## MnWN2 [R3m]
r2SCAN results
average volume per atom: 10.1 Å3/atom

## zinc-blende AlAs [F-43m]
rVV10 results
remark: doubtful
conduction-band effective mass: 0.33 m0
experiment: electron mass = 0.35 m_e (zincblende, 300 K)

## NaLaO2 (sodium lanthanum oxide) [Fd-3m]
r2SCAN results
theoretical direct band gap: 4.41 eV

## fluorite-type lutetium dihydride [Fm-3m]
phonons alone in PBEsol, at 300 K results
300 K mean free path of conduction electrons: 12.0 nm

## Sr9FeO10 [Pmmm], double counting: following, kelvin: 600
PBEsol+DMFT at 600 K results
magnetic-ion character at the poorer band edge in DMFT, set to 0 if gapless or if a wide band determines the gap: 64 %

## LaVTeO6 [P-421m]
r2SCAN+rVV10 results
E_f: -2.43 eV per atom

## OsBi4Br2 [C2/m]
r2SCAN+rVV10 results
magnetic moment: 0.00 Bohr magnetons per atom

## NaLiBa2F6 [Fm-3m]
DD-r2SCANH with spin-orbit coupling results
theoretical band-gap energy: 11.33 eV

## SnSb [Fm-3m], on the lattice of SnAs
PET-OMat-S (machine-learned potential) results
shear modulus (VRH average): 33.71 GPa
Hill-averaged Young's modulus: 92.58 GPa
elastic constant C11: 266.3 GPa
elastic constant C12: 49.50 GPa
elastic constant C44: 11.13 GPa
isotropic Poisson ratio (VRH): 0.373

## CaPdN [P42/mmc]
r2SCAN results
magnetic moment: 0.00 Bohr magnetons per atom

## wurtzite cadmium(II) selenide [P63mc]
PBE results
remark: doubtful: it includes the strain energy of another functional's geometry
E_f: -0.62 eV per atom
experiment: formation enthalpy = -136.4 kJ/mol, or -0.7068 eV/atom

## MoNi9 [P-1]
PBE results
crystal density: 9.19 g cm⁻³
energy above the lowest-energy combination of other phases: 33 meV/atom
cohesive energy per atom: 4.92 eV per atom
total density of states (TDOS) at E_F: 1.24 per eV per atom

## NbRuGe2 [I-4m2]
PBE results
near-Fermi-level density of states (DOS, window half-width ≈ 0.2 eV): 0.753 states/eV per atom
Fermi velocity averaged over the Fermi surface: 3.989 10⁵ m/s

## Ti2VB6 [R-3m]
LAK results
theoretical band-gap energy: 0.00 eV

## Cs4ClF3 [Pm-3m]
WC results
directionally averaged hole effective mass (harmonic mean): 1.857 m0

## HP2O2F3 [P-1]
r2SCAN+D3 results
magnetic moment: 0.00 Bohr magnetons per atom

## AgScO2 [P63/mmc]
HSE06 results
theoretical direct band gap: 4.22 eV

## HfCoH7 [F-43m]
r2SCAN results
average volume per atom: 6.7 Å3/atom

## zincblende boron monophosphide [F-43m], (001) plane strained biaxially by +1.2%
GFN1-xTB (tight binding) results
average volume per atom: 12.2 Å3/atom
experiment: unstrained BP (F-43m): volume = 11.68 Å³/atom (diffraction)

## Li2CN2 (dilithium cyanamide) [I4/mmm], shear strain of +5.4% between the [100] and [001] directions
PBEsol results
remark: without LO-TO splitting
ω_max(Γ): 2061 1/cm
experiment: unstrained Li2CN2 (I4/mmm): highest zone-centre phonon = 2035 cm⁻¹ (powder, diffuse-reflectance FTIR)

## NiHfS2 [P63mc]
r2SCAN+rVV10 results
crystal density: 7.55 g cm⁻³
energy above the lowest-energy combination of other phases: 21 meV/atom
cohesive energy per atom: 5.77 eV per atom

## CsF2 [Pa-3]
r2SCAN results
E_f: -1.97 eV per atom

## BaSmIr [P-421m]
r2SCAN results
E_f: -0.52 eV per atom

## LiOCN (lithium cyanate) [R3m]
HSE06+D3 results
theoretical direct band gap: 6.56 eV
crystal density: 1.94 g cm⁻³
energy above the lowest-energy combination of other phases: 142 meV/atom